Computed values

orthorhombic CrSeCl (Pmmn) / PBE / ΔH<sub>f</sub>: -0.82 eV/atom
tetragonal Zn<sub>2</sub>AuCo (110) surface (P4/mmm), film 6.6 angstroms in thickness / PBE / work function Φ: 4.75 eV
LiMg2Au (Fm-3m) / r2SCAN / mass density: 6.02 g/cm^3 / energy relative to competing phases: -37 meV per atom / cohesive energy of the solid: 2.60 eV/atom / N(E<sub>F</sub>): 0.31 per eV per atom
SnS, doped with 10^20 cm⁻³ K, grown at 700 °C with anion share 1 / r2SCAN / decimal logarithm of the hole number density per cubic centimetre: 20.45 / base-10 logarithm of the compensating charge per cubic centimeter: 15.95 / dopant supersaturation: 0.0655 eV
hexagonal CuCaSb (P6<sub>3</sub>/mmc) / r2SCAN / mass density: 5.340 g/cm^3 / average nearest-neighbour interatomic distance: 2.801 Å / lattice parameter along the a axis: 4.432 Å / c: 8.240 Å / mean distance between the antimony site and the 3 closest atoms: 2.559 Å; vs measured: a = 4.452, c = 8.133 Å (powder XRD)
beta-cristobalite silica (I-42d), nitrogen replacing oxygen, 1 in every 16 substituted / LAK / calculated widest gap in the density of states around E<sub>F</sub>: 3.132 eV / calculated HOMO-LUMO energy gap ΔE<sub>HL</sub>: 2.082 eV; vs measured: undoped SiO2 (phase not stated): band gap 9.0 eV (indirect)
CaAl2O4 (Cmcm) / r2SCAN / calculated minimum vertical gap between the valence and conduction bands: 5.35 eV
rhombohedral Li<sub>4</sub>NCl (R-3m) / HSE06 / calculated minimum vertical gap between the valence and conduction bands: 3.04 eV